Formula, Space group, Case, Theory, Remark, Result, experiment
MoLiP2O7, "P21, no. 4", -, r2SCAN+U and HSE06, -, electronic dielectric constant 2.77; ionic contribution to the dielectric constant 2.94; refractive index (RI) 1.66; optical anisotropy Δn 0.047; R (below Eg) 0.062; electronic polarizability αe 12.3 Å³ per formula unit, -
(111) L21 SnZrCo2 surface, -, "terminated by a half-occupied layer of Zr, with Co beneath", DFT (r2SCAN), -, electron work function 3.02 eV, -
AuPd6Ba2B, "R-3m, no. 166", -, DFT (r2SCAN), -, Ba 5d partial density of states at the Fermi level per eV per Ba atom 0.18; Pd 4d partial density of states at the Fermi level per eV per Pd atom 0.095; Au 5d partial density of states at the Fermi level per eV per Au atom 0.047; B 2p partial density of states at the Fermi level per eV per B atom 0.30, -
Mg3Si4O10(OH)2, P-1, -, r2SCAN+rVV10, -, density of states effective mass of holes 10 m_0; effective DOS Nv (T = 300 K) 8e+20 cm^-3; valence-band separation Ev1 − Ev2 0.00 eV, -
RuTaP, "P-62m, no. 189", -, DFT (r2SCAN), -, N(EF) with SOC 0.76 per eV per atom; cohesive energy including spin-orbit coupling 6.42 eV/atom, -
"Ga0.75In0.25As/Ga0.625In0.375As heterojunction, pseudomorphic on In0.375Al0.625As(001)", -, -, HSE06 with spin–orbit coupling, -, conduction band offset (second layer relative to the first layer) -0.0592 eV; valence band offset (first layer relative to the second layer) 0.0357 eV; calculated energy gap of the first layer 0.750 eV; calculated energy gap of the second layer 0.726 eV, -
aragonite-type praseodymium borate, -, point defect Be(B), r2SCAN with HSE06 band edges, -, "zero-phonon energy for electron capture at a centre of charge 0 5.01 eV; lattice reorganization energy λ (e⁻ capture, initial q = 0) 1.49 eV; mean phonon energy ħω for electron capture at q = 0 64 meV; lower-bound Huang-Rhys factor for capture of an electron by the defect with charge 0 23.2; classical electron capture barrier for charge state 0 2.08 eV; PL peak position for radiative electron capture by the 0 charge state 3.52 eV", -
Au4MgSc5, "P4/mmm, no. 123", -, DFT (r2SCAN), -, average Bader volume of Sc 12.1 Å^3; average Bader volume of Mg 20.8 Å^3; average Bader volume of Au 29.5 Å^3, -
TlSbF6, C2/m, -, DFT (PBEsol), doubtful, electron band mass 1.02 m_0, -
RhTe (10-10)/CdTe (110), -, -, r2SCAN+rVV10, this method failed a lab check: work of separation, work of interfacial separation 0.23 J m-2, -
Sc2BaS4, "Cmcm, no. 63", -, DFT (r2SCAN), -, 1D u_rms(Ba) at 0 K 0.039 Å; 1D u_rms(Sc) at 0 K 0.048 Å; 1D u_rms(S) at 0 K 0.052 Å, -
Pr0.7Ta0.3O1.8/GaN stack, -, -, r2SCAN with hybrid band edges, a learned potential made the glass; 4f levels left out, valence band offset (semiconductor relative to the insulator) 0.615 eV, -
TiBiS2, P-6m2, on the lattice of TiBiSe2, DFT (r2SCAN), -, min. optical phonon freq. at Γ (imag. as negative) -54.32 1/cm, -
CrFeNi2, I-4m2, -, DFT (r2SCAN), -, V/N 11.4 Å3/atom, -
ordered Mg0.25Zn0.75O, "Amm2, no. 38", -, DFT (PBEsol), -, calculated bandgap 1.26 eV, "Mg0.25Zn0.75O (alloy, wurtzite, P63mc): band gap 3.8 eV (film, 300 K, optical absorption)"
Co3Fe4(PO4)6, P-1, -, hybrid DFT (HSE06), -, magnitude of the largest Fe magnetic moment within atomic spheres 4.01 Bohr magnetons; magnitude of the largest Co magnetic moment within atomic spheres 2.65 Bohr magnetons; magnitude of the largest O magnetic moment within atomic spheres 0.12 Bohr magnetons, -
Fm-3m Ag(111) on I-42d ZnGeP2(110), -, -, r2SCAN+rVV10, -, d_min (film–substrate) 2.45 Å; interface dipole -0.57 eV, -
Ni4AuAl5, P4/mmm, -, DFT (r2SCAN), -, real part of the dielectric function at 633 nm -0.09; ε″(633 nm) 17, -
ZnRu2Y2, "C2/c, no. 15", -, DFT (r2SCAN), -, EFG tensor eigenvalue Vzz for Y 7.09 ×10²¹ V/m²; ηQ(Y) 0.62; EFG tensor eigenvalue Vzz for Ru 5.33 ×10²¹ V/m²; ηQ(Ru) 0.75; Ru quadrupolar coupling magnitude 59.3 MHz; highest-frequency Ru NQR line 16.3 MHz, -
IrCoLaGe2, "I-4m2, no. 119", -, vdW-DF2, without LO-TO splitting, highest Γ-point phonon frequency 215 1/cm, -
TaTe3, "Cmcm, no. 63", -, r2SCAN+rVV10, -, real part of the dielectric function at 633 nm 12; ε″(633 nm) 14, -
C9H10EuNO12, "P-1, no. 2", -, r2SCAN+rVV10, -, V/N 9.9 Å3/atom, -
ordered Hg0.2Zn0.8S, "I-4, no. 82", "+1.6% (001) biaxial strain, out-of-plane dimension fixed", DFT (r2SCAN), -, min. optical phonon freq. at Γ (imag. as negative) 54.95 1/cm; ε∞ (isotropic average) 5.991; polarization-averaged long-wavelength refractive index 2.448, -
(310) AlFe7 surface, "Im-3m, no. 229", -, DFT (r2SCAN), -, specific surface energy 2.48 J m-2, -
PdNdGe2, "Cmcm, no. 63", -, DFT (r2SCAN), -, plasma energy ħω_p along a 5.2 eV; plasma energy ħω_p in the b direction 3.3 eV; c-axis plasma frequency 5.0 eV, -
RhInRb2O4, "P-3m1, no. 164", -, DFT (r2SCAN), -, In quadrupolar coupling magnitude 105 MHz; highest-frequency In NQR line 17.4 MHz; EFG tensor eigenvalue Vzz for Rh -4.28 ×10²¹ V/m²; ηQ(Rh) 0.00, -
Hg2MgTe3, "Imm2, no. 44", temperature: 300, Boltzmann equation in r2SCAN, -, "r²SCAN-calculated mean κph at 300 K 0.751 W/(m·K); lowest directional κL at 300 K (r2SCAN, phonon BTE) 0.58 W/(m·K); κL,max/κL,min at 300 K (r2SCAN, BTE) 1.53; mean ratio of phonon line width to phonon frequency at 300 K (DFT-BTE, r2SCAN) 6.90 %; ratio of coherence conductivity κc to total lattice thermal conductivity κL at 300 K (BTE with the r2SCAN functional) 10.64 %", -
wurtzite zinc telluride, -, "+3% (11-20) biaxial strain, out-of-plane dimension fixed", PBEsol+D3(BJ), -, min. optical phonon freq. at Γ (imag. as negative) 39.65 1/cm, -
(11-20) Ba4N2HBr surface, "R-3m, no. 166", 8.0 Å thin film, r2SCAN+D3(BJ)-ATM, -, calculated minimum direct band gap 1.251 eV, -
Li2Sn(OH)6·2H2O, "P21/c, no. 14", free carriers (electrons), r2SCAN with spin–orbit coupling, -, peak thermoelectric power factor per relaxation time at 300 K 2.9 ×10¹⁰ W/(m K² s); peak thermoelectric power factor per relaxation time at 600 K 8.3 ×10¹⁰ W/(m K² s); peak thermoelectric power factor per relaxation time at 900 K 15 ×10¹⁰ W/(m K² s), -
PdTi8Si2Sb4, "C2, no. 5", -, hybrid DFT (HSE06), -, N(E) within ~0.4 eV of EF 0.607 states/eV per atom, -
(311) double perovskite AlSr2SbO6 surface, -, "terminated by a half-occupied layer of Sb, with SrO3 beneath", DFT (r2SCAN), -, perpendicular relaxation of the outermost antimony atoms away from the slab's central plane 0.27 Å, -